First-principles data

Rb₂FeP₂O₆ (C2/m) by DFT-HSE06 => calculated band gap 4.16 eV
K2CO3 (P21/c) by DFT-HSE06 => calculated band gap 5.76 eV
CrCmOS₂ (C2/m) by DFT-HSE06 => calculated band gap 1.37 eV
C₁₀H₁₀Cl₂CoN₂O₂ (C2/c) by DFT-HSE06 => calculated band gap 4.02 eV
Sr2CoSnO6 (P4/mmm) by DFT-HSE06 => calculated band gap 0.00 eV
Y3TiO (Pm-3m) by DFT-PBEsol => calculated band gap 0.00 eV
chalcopyrite CuBSe2 (I-42d) by DFT-HSE06 => calculated band gap 2.40 eV
NiBi₂ (110) (Pa3̄), 9.2 Å slab by DFT-PBEsol => calculated band gap 0.00 eV
Li₂Mg₃SnP₄ (I4̄2m) by HSEsol => calculated band gap 2.19 eV
RbYIn₂Br₆ (R3), (101̄0)-plane biaxial strain: -0.8% by DFT-HSE06 => calculated band gap 4.11 eV
Mg₅MnPt₆ (Immm) by HSE12 (remark: not the ground state) => calculated band gap 0.00 eV
CsCl-type TlBr (Pm-3m) by DD-r²SCANH => calculated band gap 3.18 eV [experiment: band gap 2.68 eV]